Computed values

We ran r2SCAN+rVV10 on UIn<sub>2</sub>I<sub>4</sub>Cl<sub>2</sub> (No. 12) and found that its local magnetic moment on U is 1.88 μB and its local magnetic moment on Cl is -0.04 μB.
We ran r2SCAN on PtPdF<sub>6</sub> (No. 148) and found that its local magnetic moment on Pd is 1.39 μB, its local magnetic moment on Pt is 0.06 μB and its local magnetic moment on F is 0.06 μB.
We ran r2SCAN+rVV10 on CsCu2OsCl8 (C2/m) and found that its local magnetic moment on Cu is 0.25 μB and its local magnetic moment on Os is 1.29 μB.
When CrTi2Te6 (P-3m1) is calculated with r2SCAN+rVV10, the local magnetic moment on Cr is 2.97 μB.
We ran r2SCAN on Hf4Fe2Al5 (P2/m) and found that its local magnetic moment on Fe is 1.38 μB.
We ran r2SCAN on CuPtBa<sub>6</sub> (No. 148) and found that its local magnetic moment on Cu is -0.03 μB.
We ran r2SCAN on AlFeHf (No. 189) and found that its local magnetic moment on Hf is -0.19 μB.
When La2AgZn (P4/mmm) is calculated with r2SCAN, the local magnetic moment on La is 0.07 μB.
We ran r2SCAN on CeCu2NpO2S2 (P4mm) and found that its local magnetic moment on Ce is 0.93 μB and its local magnetic moment on Np is 3.30 μB.
We ran r2SCAN+U on MnNiTeO<sub>6</sub> (No. 102) and found that its local magnetic moment on Ni is 1.66 μB and its local magnetic moment on Mn is 2.75 μB.
When Ti5Mn4Co (P4/mmm) is calculated with r2SCAN, the local magnetic moment on Co is -1.07 μB.
When ordered Zr<sub>0.5</sub>Ti<sub>0.5</sub>Fe<sub>2</sub> (No. 164) is calculated with r2SCAN, the local magnetic moment on Zr is -0.65 μB and the local magnetic moment on Ti is -1.10 μB.
When VLi<sub>4</sub>F<sub>7</sub> (No. 216) is calculated with r2SCAN+U, the local magnetic moment on V is 1.56 μB.
We ran r2SCAN on RhGaCoS<sub>4</sub> (No. 91) and found that its local magnetic moment on Co is 0.92 μB and its local magnetic moment on Rh is 0.06 μB.
We ran r2SCAN on ordered Hf<sub>0.75</sub>Ti<sub>0.25</sub>V<sub>2</sub> (No. 8) and found that its local magnetic moment on Ti is 0.58 μB.
We ran r2SCAN on CoRhPd (Cmcm) and found that its local magnetic moment on Co is 2.23 μB, its local magnetic moment on Rh is 1.06 μB and its local magnetic moment on Pd is 0.33 μB.
We ran r2SCAN on Cr<sub>2</sub>BiNa<sub>3</sub>S<sub>6</sub> (No. 12) and found that its local magnetic moment on Cr is 2.83 μB.
When LuRhF7 (P21) is calculated with r2SCAN, the local magnetic moment on Rh is 0.56 μB.
When RhCuAgO<sub>4</sub> (No. 74) is calculated with r2SCAN+U, the local magnetic moment on Ag is 0.19 μB, the local magnetic moment on Cu is -0.50 μB and the local magnetic moment on Rh is 0.61 μB.
When OsIn<sub>3</sub>Na<sub>3</sub>O<sub>8</sub> (No. 166) is calculated with r2SCAN, the local magnetic moment on Os is 1.06 μB.
We ran r2SCAN on AuLaCa (No. 189) and found that its local magnetic moment on La is 0.05 μB.
We ran r2SCAN+rVV10 on CeTlP<sub>2</sub>S<sub>7</sub> (No. 14) and found that its local magnetic moment on Ce is 0.98 μB.
When MnAg<sub>2</sub>SbSe<sub>4</sub> (No. 31) is calculated with r2SCAN+rVV10, the local magnetic moment on Mn is 4.08 μB and the local magnetic moment on Sb is -0.03 μB.
We ran r2SCAN on Pd<sub>6</sub>Fe<sub>2</sub>Mn (No. 12) and found that its local magnetic moment on Mn is 4.05 μB and its local magnetic moment on Fe is 3.46 μB.
When Na2MnNpTe4 (P2/m) is calculated with r2SCAN+rVV10, the local magnetic moment on Mn is 4.38 μB and the local magnetic moment on Np is 3.63 μB.
When TiSbS3 (Pnma) is calculated with r2SCAN+rVV10, the local magnetic moment on Ti is 0.70 μB.
We ran r2SCAN+U on YbFe<sub>4</sub>Cm<sub>3</sub>O<sub>12</sub> (No. 6) and found that its local magnetic moment on Yb is -0.90 μB.
When VFe5Pt6 (Cmmm) is calculated with r2SCAN, the local magnetic moment on V is -1.74 μB.
When Ce<sub>3</sub>B<sub>2</sub>O<sub>6</sub>Cl<sub>3</sub> (No. 176) is calculated with r2SCAN+U, the local magnetic moment on Ce is 0.95 μB.
We ran r2SCAN+U on FeGeIrO<sub>6</sub> (No. 163) and found that its local magnetic moment on Fe is 4.02 μB, its local magnetic moment on Ir is -0.69 μB and its local magnetic moment on O is -0.05 μB.
When Ir<sub>4</sub>Ni<sub>5</sub> (No. 139) is calculated with r2SCAN, the local magnetic moment on Ir is 0.38 μB.
When Co<sub>2</sub>CaAs<sub>2</sub> (No. 139) is calculated with r2SCAN, the local magnetic moment on Co is 0.86 μB. Experimentally, it has an ordered moment of 0.37 μB (for Co, 10 K, saturation magnetisation).